Computed values

Calculations on CuW2Ti2 [#8] with DFT (r2SCAN) yield a density of states within about 0.4 eV of the Fermi level of 0.922 states/eV per atom.

When NaInO2 (R-3m) is measured, a = 3.235, c = 16.35 Å (CsCl2I type). With DFT-PBEsol, we obtain for NaInO2 [R-3m] a density of 5.659 g/cm³, a mean distance to the nearest neighbour of 2.267 Å, a lattice constant a of 3.245 Å, a lattice constant c of 16.39 Å and a mean distance from the In site to its 6 nearest neighbours of 2.210 Å.

With mBJ, we obtain for beryllium sulphate (BeSO4) [#82] (-1% biaxial strain in the (001) plane) a computed smallest direct gap of 10.33 eV.

With DFT (r2SCAN), we obtain for In3Y4Lu [#162] a density of 6.30 g/cm³, a cohesive energy of 4.03 eV/atom and a states at Fermi level of 0.892 per eV per atom.

Calculations on Al2IrLi [#225] with LAK yield a computed band gap of 0.00 eV.

Calculations on a Nb-on-Zr substitution (site 2 of 3) in TiZr2N3 [#10] (25% Nb) with DFT (r2SCAN) yield a density of states within about 0.4 eV of the Fermi level of 0.392 states/eV per atom.

With DFT-PBEsol, we obtain for Pd2IrLi3 [#187] a phonon-limited resistivity at 300 K along the best direction of 3.59 μΩ cm, a ratio of the highest to the lowest resistivity by direction of 32.85, a phonon-limited resistivity at 77 K by Ziman's formula of 0.91 μΩ cm, a rise of the phonon-limited resistivity with temperature at 300 K of 0.36 % per K, a Drude lifetime of the electrons at 300 K of 22.4 fs and a plasma energy in PBEsol of 6.42 eV.

With DFT (r2SCAN), we obtain for hcp scandium [#194] (-4.5% uniaxial strain along [0001]) a density of states within about 0.2 eV of the Fermi level of 1.765 states/eV per atom, a mean Fermi velocity of 2.646 10⁵ m/s, a Drude plasma energy (mean over directions) of 4.053 eV, a Drude plasma energy (in the basal plane) of 3.368 eV, a Drude plasma energy (along c) of 5.159 eV and a resistivity times mean free path, ρλ (mean over directions) of 8.929 10⁻¹⁶ Ω m².

Calculations on MoCaN2 [#194] with DFT (r2SCAN) yield an energy of formation of -1.08 eV per atom.

Calculations on SrGeTeO6 [#149] with DFT (r2SCAN) yield a Fröhlich coupling α of the electrons of 2.18, a binding of the electrons' large polaron of 133.7 meV, a mean energy of the longitudinal polar phonons of 60 meV, an electronic permittivity behind the polarons of 3.22 and a static permittivity behind the polarons of 9.0.

As measured, SiO2 (P42/mnm) has an optical gap of 8.75 eV (single crystal, 290 K, optical absorption threshold). With DFT-PBEsol, we obtain for alpha-quartz SiO2 [P3121] a computed smallest direct gap of 5.991 eV.

Calculations on ordered Sc0.5Al0.5N [#156] (+2.4% biaxial strain in the (0001) plane, other dimensions held) with SevenNet-l3i5 (machine-learned potential) yield a lowest optical phonon at the zone centre (negative if imaginary) of 196.4 cm⁻¹.

Calculations on HfHgSe2 [#164] with r²SCAN+rVV10 yield a density of 8.47 g/cm³, an energy above competing phases of 29 meV/atom and a cohesive energy of 4.34 eV/atom.

With Boltzmann equation in PET-MAD, on a structure that the potential relaxed and DFT didn't, we obtain for BaMg2Sb2 [P-3m1] (temperature: 300, grain: 50) a mean lattice thermal conductivity at 300 K by the Boltzmann equation in a learned potential of 5.78 W/(m K), a lattice thermal conductivity in its best direction at 300 K by the Boltzmann equation in a learned potential of 5.86 W/(m K), a lattice thermal conductivity in its worst direction at 300 K by the Boltzmann equation in a learned potential of 5.62 W/(m K), a ratio of the best direction's lattice thermal conductivity to the worst's at 300 K by the Boltzmann equation in a learned potential of 1.04, a mean lattice thermal conductivity with one isotope of each element at 300 K by the Boltzmann equation in a learned potential of 5.87 W/(m K) and a mean width of the phonons, as a share of their frequency, at 300 K by the Boltzmann equation in a learned potential of 1.0 %.

Calculations on BaFBr [#129] (on the lattice of BaFCl) with DFT-PBEsol yield a mean distance to the nearest neighbour of 2.810 Å and a mean distance from the Br site to its 9 nearest neighbours of 3.304 Å.

With r²SCAN+D4, we obtain for PaXeF9 [P-1] a density of 4.99 g/cm³.

With PBE+D3(BJ), we obtain for a sheet of gamma-InSe [R3m] (3 layers) a cleavage energy of 0.31 J/m².

Calculations on EuRbBr3 [#62] with DFT (r2SCAN) yield a density of 4.15 g/cm³, an energy above competing phases of 10 meV/atom and a cohesive energy of 3.59 eV/atom.

With DFT (r2SCAN), we obtain for In9Rh2 [#14] a volume of 21.9 Å³ per atom.

With DFT-PBEsol, we obtain for BaCaZr2O6 [Pm] (on the lattice of BaCaTi2O6) a mean distance to the nearest neighbour of 2.059 Å and a mean distance from the Zr site to its 6 nearest neighbours of 1.979 Å.

With DFT-PBEsol, we obtain for Heusler InNi2Zr an elastic constant C44 of 77.67 GPa, a Poisson's ratio (Hill average) of 0.329, a longitudinal speed of sound in a polycrystal of 5.173 km/s, a transverse speed of sound in a polycrystal of 2.611 km/s and an elastic Debye temperature of 352.4 K.

Calculations on tantalum(V) oxide (Ta2O5) [#59] (-2.25% biaxial strain in the (100) plane, other dimensions held) with PET-OMAD-S (machine-learned potential) (remark: doubtful) yield an energy relative to the unstrained cell of 25.76 meV/atom and a mean in-plane stress, positive in tension of -13.55 GPa.

With r²SCAN+D4, we obtain for Lu(OH)3 [R3c] a density of 5.32 g/cm³ and an energy above competing phases of 50 meV/atom.

Calculations on Mn3ZnP2 [P-4m2] with DFT (r2SCAN) yield a net moment of 0.54 μB per atom.

Calculations on triiron aluminide (Fe3Al) [#225] (at 2.5 GPa) with DFT-PBEsol yield a lowest optical phonon at the zone centre (negative if imaginary) of 220.5 cm⁻¹.

With DD-RSH-CAM with spin-orbit coupling, we obtain for Cd2RbSbBr2 [#115] a computed band gap of 1.65 eV.

With DFT-PBEsol, we obtain for AlBP2 [P-4m2] a volume of 15.7 Å³ per atom.

Experiment gives Au (Fm-3m) at ambient pressure a C44 of 40 GPa (single crystal), a Poisson's ratio of 0.41 (293 K), a longitudinal speed of sound of 3240 m/s, or 3.24 km/s (293 K, hard-drawn) and a transverse speed of sound of 1.19 km/s (polycrystal). Experiment gives Au (fcc, Fm-3m) at ambient pressure a Debye temperature of 170 K (298 K). With DFT-PBEsol, we obtain for Au [Fm-3m] (at 6 GPa) an elastic constant C44 of 45.23 GPa, a Poisson's ratio (Hill average) of 0.432, a longitudinal speed of sound in a polycrystal of 3.538 km/s, a transverse speed of sound in a polycrystal of 1.222 km/s and an elastic Debye temperature of 162.6 K.

With DFT-PBEsol, we obtain for ordered Ta0.5Nb0.5W [#123] a volume of 16.5 Å³ per atom.

With r²SCAN+U, we obtain for spinel cadmium manganite a density of 5.66 g/cm³ and an energy above competing phases of -22 meV/atom.

In the lab, unstrained ZnO (zinc blende, F-43m) shows a band gap of 3.27 eV. With PBE0, we obtain for B3 zinc(II) oxide (-1.5% uniaxial strain along [111]) a computed band gap of 3.07 eV.

Calculations on CdBaSbF [#129] (on the lattice of BaCdAsF) with DFT-PBEsol yield a computed smallest direct gap of 0.431 eV.